Calculated properties

Crystal & Symmetry & Case & Functional & Remark & Result & expt. \\
\hline
Hf$_3$Zr$_2$S$_{10}$ & No. 12 & nanosheet, layer count 1 & PBE+D3(BJ) & - & cleavage energy 0.4 J/m2 & - \\
LuRhCl$_6$ & No. 149 & - & the Bethe-Salpeter equation (on r2SCAN's bands) & - & binding energy of the lowest singlet exciton by the Bethe-Salpeter equation 2.095 eV; height of the first bright exciton above the lowest singlet 1585 meV; total oscillator strength of the first bright exciton 0.31 per nm³; height of the lowest singlet exciton above the lowest triplet 416.1 meV & - \\
face-centered cubic rhodium & - & - & DFT (PBEsol) & - & volume 14 Å³/atom & volume 13.75 Å³/atom (diffraction) \\
ilmenite-type LiTaO3 & R-3 & - & DFT (PBE) & - & static dielectric constant 23 & LiTaO3 (LiNbO3 type, R3c): static permittivity 47 (single crystal, at 1 kHz) \\
Nowotny–Juza LiMgAs & - & at 10 GPa & DFT (PBEsol) & doubtful & mean lattice thermal conductivity at 300 K 28.96 W/(m K); mean lattice thermal conductivity at 300 K with a single isotope of each element 29.38 W/(m K) & - \\
Ba$_3$Ag$_3$Bi$_2$Sb & No. 156 & - & hybrid DFT (HSE06) & - & volume 33 Å³/atom & - \\
NaNbN$_2$ & No. 194 & - & r2SCAN+rVV10 & - & volume 12 Å³/atom & - \\
AlB2-type hafnium diboride & No. 191 & - & WC & - & density of states within about 0.4 eV of the Fermi level 0.093 states/eV per atom & - \\
GaAlP$_2$ & No. 115 & [001] axis strained by +1.5%, remaining dimensions unchanged & DFT (PBEsol) & - & static dielectric constant 12 & - \\
Ta$_2$SiTe$_2$ & No. 160 & - & DFT (PBEsol) & - & density 9.77 g/cm³; states at Fermi level 0.42 per eV per atom & - \\
cubic lanthanum dihydride & - & biaxial ε$_∥$ = +1%, (001) plane & DFT (r2SCAN) & - & density of states within about 0.2 eV of the Fermi level 0.307 states/eV per atom; mean Fermi velocity 5.302 10⁵ m/s; Drude plasma energy (mean over directions) 3.951 eV; Drude plasma energy (in the basal plane) 3.914 eV; Drude plasma energy (along c) 4.023 eV; resistivity times mean free path, ρλ (mean over directions) 17.40 10⁻¹⁶ Ω m² & LaH2 (Fm-3m): plasma energy 3.88 eV (film, ellipsometry) \\
YbLuGa$_4$Al$_2$ & No. 123 & - & DFT (r2SCAN) & - & bulk modulus 77 GPa & - \\
Li$_6$MgPb$_2$ & No. 156 & nonmagnetic calculation & DFT (r2SCAN) & - & formation energy -0.4 eV/atom & - \\
Cs$_2$LiScCl$_6$ & No. 225 & - & r2SCAN+rVV10 & - & centre of the filled Cs p states -5.65 eV & - \\
CaPtO3 & Cmcm & - & hybrid DFT (HSE06) & - & theoretical least direct gap 3.21 eV; theoretical band gap with spin-orbit coupling 3.14 eV & - \\
rhenium oxytrichloride & No. 12 & - & r2SCAN+rVV10 & - & density 4.80 g/cm³; energy above competing phases -22 meV/atom; cohesive energy 4.10 eV/atom; states at Fermi level 0.10 per eV per atom & - \\
Sc2GeF8 & C2/m & - & r2SCAN+rVV10 & - & magnetic moment 0.0 μB/atom & - \\
Zn4P2Se & R-3m & - & r2SCANh & - & formation energy -0.4 eV/atom & - \\
SiAsH & No. 62 & - & HSE06+D3 & - & volume 16 Å³/atom & - \\
YCoGeH$_2$ & No. 194 & - & DFT (r2SCAN) & - & volume 12 Å³/atom & - \\
gamma titanium aluminide & - & - & EAM (force field) & - & lowest optical phonon at the zone centre (negative if imaginary) 272.3 cm⁻¹ & - \\
GdAl$_3$ & No. 166 & - & DFT (r2SCAN) & - & magnetic moment 0.0 μB/atom & - \\
TlMgCl3 & Cmcm & - & hybrid DFT (HSE06) & - & theoretical least direct gap 4.75 eV & - \\
magnesium niobate & No. 60 & - & r2SCAN+rVV10 & - & formation energy -3.0 eV/atom & formation enthalpy -2576 kJ/mol, or -2.966 eV/atom (powder, DSC heat of reaction of MgO with Nb2O5) \\
Cu3Au-type Pt$_3$Sn & - & at 9 GPa & SCAN & - & density of states within about 0.2 eV of the Fermi level 0.286 states/eV per atom; mean Fermi velocity 3.515 10⁵ m/s & - \\
BaAg2Te2 & Pnma & - & r2SCAN+rVV10 & - & formation energy -0.9 eV/atom & - \\
WSSe & No. 156 & nanosheet, layer count 1 & PBE+D3(BJ) & - & cleavage energy 0.6 J/m2 & - \\
6H-Ba$_3$SrTa$_2$O$_9$ & - & - & DFT (r2SCAN) & - & density 6.74 g/cm³; cohesive energy 6.57 eV/atom & - \\
MnPd2Cu & Fm-3m & - & DFT (r2SCAN) & - & magnetic moment 1.2 μB/atom & - \\
Cs$_4$Cd$_3$ & No. 176 & - & DFT (r2SCAN) & - & formation energy 0.0 eV/atom & - \\
CdHg$_3$Se$_4$ & No. 215 & biaxial ε$_∥$ = -0.5%, (001) plane & PET-MAD-S 1.6 (machine-learned potential) & - & lowest optical phonon at the zone centre (negative if imaginary) 13.20 cm⁻¹ & - \\
Rb$_2$AgSbCl$_6$ & No. 14 & - & r2SCAN+rVV10 & - & formation energy -1.5 eV/atom & - \\